First-principles data

When zinc-blende GaP [F-43m] (-1% biaxial strain in the (001) plane) is calculated with PBEsol on HSE06 bands + spin-orbit coupling, the directionally averaged electron mobility at room temperature is 357.6 cm²/Vs, the average electron mobility μe parallel to the strain plane at room temperature is 290.9 cm²/Vs, the electron mobility perpendicular to the strained plane at room temperature is 491.1 cm²/Vs, the 300 K hole mobility μp, avg. over crystal directions is 335.2 cm²/Vs, the average μh in the strain plane at room temperature is 348.2 cm²/Vs and the hole mobility perpendicular to the strained plane at room temperature is 309.2 cm²/Vs. As measured, unstrained GaP (F-43m) has a hole mobility of 150 cm²/(V s) (300 K, handbook's upper value for pure samples). As measured, unstrained GaP (zincblende, F-43m) has an electron mobility of 160 cm²/(V s) (300 K, drift mobility). When Rb₃CuAg₂Sb₂ [C2/m] is calculated with DFT-r2SCAN, the density ρ is 4.89 g/cc, the decomposition energy (negative if stable) is 33 meV/atom and the cohesive energy (E_coh) is 2.49 eV per atom. When CrAlSi [P4/nmm] is calculated with DFT-r2SCAN, the enthalpy of formation is -0.19 eV per atom. We ran DFT-r2SCAN on Rb₂HgTe₂ [Ibam] and found that its total magnetic moment per atom is 0.00 μ_B/atom. We ran DFT-HSE06 on Cu2ZnSiSe4 [Pmn21] and found that its theoretical band gap is 1.68 eV. When it is measured, the band gap is 2.2 eV (wurtz-stannite, 300 K, indirect). We ran r2SCAN+rVV10 on NaSbP2Se6 [P21/c] and found that its density ρ is 4.48 g/cc, its decomposition energy (negative if stable) is -24 meV/atom and its cohesive energy (E_coh) is 3.13 eV per atom. We ran DFT-r2SCAN on Nb₁₁Pt₅ [I-42m] and found that its spin polarization P of the electric current (P < 0 for minority spin) is 0.0 %, its minimum plasma frequency over all directions is 1.92 eV, its largest principal plasma frequency is 2.26 eV, its bulk resistivity times mean free path, ρ0λ is 20.0 10⁻¹⁶ Ω m², its ρλ along the best axis is 18.9 10⁻¹⁶ Ω m² and its ρ × λ (worst-case axis) is 22.4 10⁻¹⁶ Ω m². When KI [Fm-3m] is calculated with DFT-PBEsol, the Poisson's ratio from the Hill-averaged bulk and shear moduli is 0.285, the polycrystalline longitudinal sound velocity is 2.522 km/s, the S-wave velocity of the polycrystalline material is 1.382 km/s and the Debye temperature (elastic) is 130.8 K. In the lab, it shows a Poisson's ratio of 0.3, a longitudinal speed of sound of 2.623 km/s, a transverse speed of sound of 1.382 km/s (rock salt, single crystal, 295 K, Hill average of single-crystal constants, ultrasonic pulse) and a Debye temperature of 131 K (single crystal). We ran DFT-r2SCAN on MgSn₂WO₆ [R3m] and found that its electron effective mass m* is 1.96 m0. We ran phonons alone in r2SCAN, at 300 K on BaMg₂Si₂ [I4/mmm] and found that its electron mean free path λ at room temperature (r2SCAN) is 11.1 nm. We ran DFT-r2SCAN on Ba2Co2O5 [P4/mmm] and found that its density ρ is 6.27 g/cc, its cohesive energy (E_coh) is 5.05 eV per atom and its N(EF) is 0.20 per eV per atom. We ran DFT-r2SCAN on LaRh2Ge2 [I4/mmm] and found that its density ρ is 8.71 g/cc, its decomposition energy (negative if stable) is -49 meV/atom, its cohesive energy (E_coh) is 5.47 eV per atom and its N(EF) is 0.49 per eV per atom.